## ZnIn2GeO6 (R3)
DFT (r2SCAN) results
theoretical energy band gap: 2.13 eV

## NiC2N2SeS (Cm), +1.5% uniaxial strain along [010]
HISS results
theoretical energy band gap: 3.10 eV

## cubic K2HfWO6 (Fm-3m, No. 225)
DFT-PBEsol results
theoretical energy band gap: 1.98 eV

## Pt3Te2 (R32)
WC results
theoretical energy band gap: 0.00 eV

## tetragonal CuMg2GaSe4 (I-42m, No. 121)
HSE06+D3 results
theoretical energy band gap: 2.40 eV

## rhombohedral silver orthoperiodate (Ag5IO6) (R-3c, No. 167), at the r2SCAN geometry
HSE06 with spin-orbit coupling results
theoretical energy band gap: 1.09 eV
expt.: band gap = 1.4 eV (optical)

## CaPdAgGa (R3m), on the lattice of CaPdCuGa
r²SCAN+SOC results
theoretical energy band gap: 0.00 eV

## HfFeNiSi2 (I-4m2)
HISS results
theoretical energy band gap: 0.00 eV

## monoclinic RbBeTiSe3 (P2_1/m, No. 11)
hybrid DFT (HSE06) results
theoretical energy band gap: 1.04 eV

## tetragonal RbAgF4 (I4/mcm, No. 140)
hybrid DFT (HSE06) results
theoretical energy band gap: 4.00 eV

## orthorhombic Y4GaN5 (Immm, No. 71), using the Sc4GaN5 cell parameters
DFT-PBEsol results
remark: doubtful: the gap is so narrow that the bands may be crossed or inverted
theoretical energy band gap: 0.03 eV

## monoclinic SrLa8Ir5 (C2/m, No. 12)
DFT (r2SCAN) results
theoretical energy band gap: 0.00 eV